- Co6 Ta1 Ti5 in Cmmm, No. 65: r2SCAN+rVV10 formation energy -0.39 eV/atom
- In3VO7 in R3m: PBEsol formation energy -1.86 eV/atom
- ordered In$_{0.875}$Al$_{0.125}$P in F-43m, No. 216: r2SCAN+rVV10 rms displacement along one axis at 0 K (In) 0.041 Å, rms displacement along one axis at 0 K (Al) 0.053 Å, rms displacement along one axis at 0 K (P) 0.049 Å
- Ge1 O8 P2 Pb1 in C2/c, No. 15, evaluated at temperature T = 600 K: r2SCAN median free path (heat carriers) 0.80 nm, median speed (heat carriers) 1.9 km/s, median lifetime (heat carriers) 0.41 ps
- Ga3 Mg3 Pd1 Si2 in P-62m, No. 189: r2SCAN elastic constant (C11) 141 GPa, elastic constant (C12) 59.2 GPa, elastic constant (C13) 56.6 GPa, elastic constant (C33) 137 GPa, elastic constant (C44) 40.6 GPa
- Be2AlSbTe2 in Pmmm: r2SCAN+rVV10 formation energy -0.09 eV/atom
- Al5 Ga2 in R-3m, No. 166: r2SCAN electrons per atom (filled shells, Ga 4s) 1.2, band centre from the Fermi level (filled shells, Ga 4s) -5.37 eV, electrons per atom (filled shells, Ga 4p) 2.0, band centre from the Fermi level (filled shells, Ga 4p) -4.55 eV, electrons per atom (filled shells, Al 3p) 1.9, band centre from the Fermi level (filled shells, Al 3p) -4.57 eV
- Au4 Ga1 Y1 in P2/m, No. 10: r2SCAN plasma frequency 5.28 eV, rms Fermi velocity 7.66 ×10⁵ m/s, resistivity times mean free path 14.6 ×10⁻¹⁶ Ω m², lowest plasma frequency 4.73 eV, highest plasma frequency 5.75 eV, resistivity times mean free path along best axis 12.3 ×10⁻¹⁶ Ω m²
- Sr3Fe2O5 in Immm, (001) surface, ending in O over Sr, from the bulk band edges: HSE06 surface ionization energy 3.46 eV
- Mg5 Sn6 in C2/m, No. 12: r2SCAN wavelength (dip in reflectance) 520 nm, reflectance (dip in reflectance) 63 %
- Cr2 Mn1 O8 in P-3, No. 147, evaluated at temperature T = 300 K: r2SCAN+U+rVV10 median speed (heat carriers along the best direction) 2.5 km/s, median lifetime (heat carriers along the best direction) 8.0 ps
- C$_{8}$H$_{16}$FeN$_{4}$Na$_{2}$O$_{4}$S$_{2}$ in P2$_{1}$/c, No. 14: r2SCAN+rVV10 exfoliation energy 25.4 meV/Å², exfoliation energy 39 meV/atom, layer ionisation energy 4.86 eV, layer electron affinity 1.49 eV
- K2C2O4 in Pbam: r2SCAN energy above hull 33 meV/atom, cohesive energy 5.22 eV/atom, density 2.43 g/cm³
- MgGaN in P4/nmm: r2SCAN mean Bader charge (Mg) 1.71 e, mean Bader charge (Ga) 0.36 e, mean Bader charge (N) -2.07 e
- In1 S6 Sc3 in R3, No. 146, antisite In on the S sublattice, crystallographic site 9b, atomic coordinates (0.01, 0.31, 0.1): r2SCAN with HSE06 band edges (remark: further charges may be stable) transition level above valence band (+3/+2) 1.53 eV, transition level below conduction band (+3/+2) 0.87 eV, transition level above valence band (+2/+1) 1.58 eV, transition level below conduction band (+2/+1) 0.82 eV, transition level above valence band (+1/0) 2.38 eV, transition level below conduction band (+1/0) 0.03 eV
- Ca1 Co1 H4 in Cmcm, No. 63: r2SCAN site moments (Co) 0.83 μB
- TiSi2O6 in C2/c: r2SCAN density 3.17 g/cm³, energy above competing phases 23 meV/atom, cohesive energy 6.53 eV/atom
- TiTaNb2 in P4/mmm: r2SCAN field gradient Vzz (Ti) 0.10 ×10²¹ V/m², field gradient's asymmetry (Ti) 0.00, quadrupole coupling size (Ti) 0.571 MHz, highest NQR line (Ti) 0.122 MHz, field gradient Vzz (Ta) 2.23 ×10²¹ V/m², field gradient's asymmetry (Ta) 0.00
- Pd4 Sc5 Zr1 in P4/mmm, No. 123: r2SCAN states at the Fermi level 0.70 per eV per atom
- Mn2 N5 W3 in P-6m2, No. 187: r2SCAN formation energy -0.53 eV/atom
- Sr2Al2O5 in Ima2, N on O's site: r2SCAN+rVV10, against HSE06's band edges defect's deepest level, from the nearer band edge 1.97 eV, defect's acceptor level, above the valence-band top 1.97 eV, peak energy of the acceptor's emission 1.31 eV
- kesterite Ag$_{2}$ZnSiS$_{4}$: r2SCAN mean electronic relative permittivity 5.882, long-wavelength refractive index (mean over directions) 2.425, birefringence (extraordinary less ordinary index) -0.075
- Mg5In8Sn in I-4: r2SCAN resistivity times mean free path along worst axis 24.4 ×10⁻¹⁶ Ω m²
- Ag1 Bi1 Zn1 in C2/m, No. 12: r2SCAN+rVV10 elastic constant (C11) 91.8 GPa, elastic constant (C12) 52.0 GPa, elastic constant (C13) 47.1 GPa, elastic constant (C22) 114 GPa, elastic constant (C23) 45.9 GPa, elastic constant (C33) 57.6 GPa
- B2 Fe1 Nb2 in P4/mbm, No. 127: r2SCAN formation energy -0.66 eV/atom
- B1 PbS, Li-on-Pb substitution: HSE06 transition level above valence band (0/-1) 0.00 eV, transition level below conduction band (0/-1) 0.81 eV
- Ba3 In2 P4 in C2/c, No. 15, interstitial In: r2SCAN+rVV10 with HSE06 band edges (remark: further charges may be stable) emission width at 300 K (electron capture at charge +3) 0.30 eV
- PS2 in C2: vdW-DF-cx (remark: doubtful: it relaxed to a cell whose proportions differ from the given one's by over 8%) volume 20.6 Å³/atom
- P1 Ti1 V1 in Pnma, No. 62: r2SCAN+rVV10 formation energy -1.21 eV/atom
- CaBiS2F in P4/nmm: r2SCAN+rVV10 shifted to the HSE06 gap calculated onset above band gap 0.00 eV, onset of direct absorption at 10 per μm 1.67 eV, efficiency of an ideal solar cell 0.5 μm thick by direct absorption 33.0 %
- C$_{32}$H$_{26}$N$_{2}$O$_{4}$ in P-1, No. 2: r2SCAN+rVV10 energy above hull 130 meV/atom, cohesive energy 5.31 eV/atom, density 1.53 g/cm³
- beta-tungsten oxide (W$_{10}$O$_{29}$): r2SCAN+D3 volume 13.8 Å³/atom; vs expt.: volume = 13.67 Å³/atom (diffraction)